Calculated properties

According to r2SCAN, tetragonal PaScGe$_2$O$_8$ (#119) has a cell volume per atom of 12.5 Å^3/atom.
At the PBEsol level, monoclinic MoTa$_2$Ge$_2$Si$_4$ (#5) (at 6 gigapascals) shows a cell volume per atom of 14.1 Å^3/atom.
At the r2SCAN level, tetragonal Pd$_4$Ba$_2$GeSb$_3$ (#115) shows a cell volume per atom of 23.7 Å^3/atom.
According to WC, Ga2AsSb (P3m1) has a cell volume per atom of 25.8 Å^3/atom.
When NiSi2 (Fm-3m) is measured, the volume is 13.17 Å³/atom (diffraction). At the r2SCAN level, cubic NiSi$_2$ (#225) shows a cell volume per atom of 13.0 Å^3/atom.
At the revTPSS level, cubic Ag$_7$Pt (#225) shows a cell volume per atom of 16.3 Å^3/atom.
According to r2SCAN, monoclinic GaNi$_2$Se$_3$ (#9) has a cell volume per atom of 20.8 Å^3/atom.
According to r2SCAN, tetragonal SnTl$_3$Li$_4$ (#139) has a cell volume per atom of 20.7 Å^3/atom.
At the r2SCAN level, hexagonal Mn$_3$Mo$_2$Si (#194) shows a cell volume per atom of 13.0 Å^3/atom.
According to r2SCAN+rVV10, tetragonal CeLaO$_2$I$_2$ (#99) has a cell volume per atom of 25.9 Å^3/atom.
At the PET-MAD-S 1.6 (machine-learned potential) level, Mg3CuAg2 (P4/mmm) shows a cell volume per atom of 17.0 Å^3/atom.
At the r2SCAN level, monoclinic Ga$_2$RhHf$_2$ (#12) shows a cell volume per atom of 17.6 Å^3/atom.
According to r2SCAN, MgZrNi2 (P4/mmm) has a cell volume per atom of 15.5 Å^3/atom.
At the r2SCAN+U level, SrMn(PO4)2 (C2/m) shows a cell volume per atom of 12.2 Å^3/atom.
At the PBEsol level, orthorhombic Cd$_3$Hg$_2$Se$_4$Te (#44) shows a cell volume per atom of 29.7 Å^3/atom.
According to r2SCAN, monoclinic PtCe$_2$Si$_2$ (#12) has a cell volume per atom of 22.6 Å^3/atom.